Task: give the experimental result for ErAl3 (AuCu3 I type (L1_2), Pm-3m, Z = 1).
Answer: unit cell volume 74.88 Å³

Task: give the experimental result for Na3K(AlSiO4)4 (nepheline, P63, Z = 2).
Answer: unit cell volume 720 Å³

Task: give the experimental result for FeOOH (akaganéite (β), hollandite type, I4/m, Z = 8, mineral contains some Cl and H2O).
Answer: unit cell volume 332.6 Å³

Q: What unit cell volume has been measured for RhSe2 (Pa-3, 12 atoms per cell, diffraction)?
A: 214.1 Å³.

Task: give the experimental result for Na2CdH4S2O10 (P21/c, Z = 2, diffraction).
Answer: unit cell volume 412 Å³

Q: What unit cell volume has been measured for Fe (α, cI2, Im-3m, 2 atoms per cell, 298 K)?
A: 23.55 Å³.

Q: What unit cell volume has been measured for HfC (NaCl type, Fm-3m, 8 atoms per cell, 293 K)?
A: 98.55 Å³.

Task: give the experimental result for BeSe (zincblende (B3), F-43m, 8 atoms per cell).
Answer: unit cell volume 132.7 Å³

Q: What unit cell volume has been measured for MnGaPt (P63/mmc, 6 atoms per cell, diffraction)?
A: 90.45 Å³.

Q: What unit cell volume has been measured for Ni21V2B6 (Cr23C6 type (tau), Fm-3m, 116 atoms per cell)?
A: 1153 Å³.

Task: give the experimental result for LiY2Ti2S2O5 (Immm, Z = 2, diffraction).
Answer: unit cell volume 334.9 Å³

Q: What unit cell volume has been measured for CuH12C6N2O8 (Fdd2, 232 atoms per cell, 293 K, diffraction)?
A: 2075 Å³.

Task: give the experimental result for C2H3O3 (P-1, Z = 4, 293 K, diffraction).
Answer: unit cell volume 277.5 Å³

Task: give the experimental result for Dy3Al2 (Zr3Al2 type, P42/mnm, 20 atoms per cell).
Answer: unit cell volume 502.2 Å³

Task: give the experimental result for Ir2MnAl (L21, Fm-3m, Z = 4, 298 K).
Answer: unit cell volume 218.7 Å³

Task: give the experimental result for AmO2 (CaF2 type, Fm-3m, Z = 4).
Answer: unit cell volume 155.5 Å³

Q: What unit cell volume has been measured for SrPd2As2 (I4/mmm, 10 atoms per cell)?
A: 195.5 Å³.

Task: give the experimental result for PtPb4 (P4/nbm, 10 atoms per cell).
Answer: unit cell volume 264.8 Å³

Task: give the experimental result for CaCrSi4O10 (P4/ncc, Z = 4, single crystal, single-crystal X-ray diffraction).
Answer: unit cell volume 823 Å³

Q: What unit cell volume has been measured for GdRh (Pm-3m, Z = 1, diffraction)?
A: 40.53 Å³.

Task: give the experimental result for Th7Co3 (P63mc, Z = 2, diffraction).
Answer: unit cell volume 516.3 Å³

Task: give the experimental result for Cr7C3 (Pnma, Z = 4, diffraction).
Answer: unit cell volume 385.2 Å³

Q: What unit cell volume has been measured for LiAlO2 (tetragonal, P41212, 16 atoms per cell)?
A: 167.3 Å³.

Q: What unit cell volume has been measured for OsTe2 (pyrite, Pa-3, Z = 4)?
A: 261.8 Å³.

Task: give the experimental result for PuB (Fm-3m, Z = 4, diffraction).
Answer: unit cell volume 118 Å³

Task: give the experimental result for SrV3O7 (Pmmn, 22 atoms per cell, 315 K, diffraction).
Answer: unit cell volume 296.7 Å³

Task: give the experimental result for K2Mn2(SO4)3 (manganolangbeinite, P213, Z = 4).
Answer: unit cell volume 1004 Å³

Task: give the experimental result for Na2Ti2Sb2O (anti-K2NiF4 type, I4/mmm, Z = 2, 150 K, powder neutron diffraction).
Answer: unit cell volume 286.5 Å³

Task: give the experimental result for AuI (P42/ncm, 8 atoms per cell, diffraction).
Answer: unit cell volume 259.8 Å³

Task: give the experimental result for SnPH5C6O3 (Cc, 64 atoms per cell, 293 K, diffraction).
Answer: unit cell volume 787.1 Å³

Q: What unit cell volume has been measured for HoMg (CsCl type, Pm-3m, Z = 1, 298 K)?
A: 53.58 Å³.

Task: give the experimental result for Nd4Te3N2 (Pnma, Z = 4, single crystal, single-crystal X-ray diffraction).
Answer: unit cell volume 958.6 Å³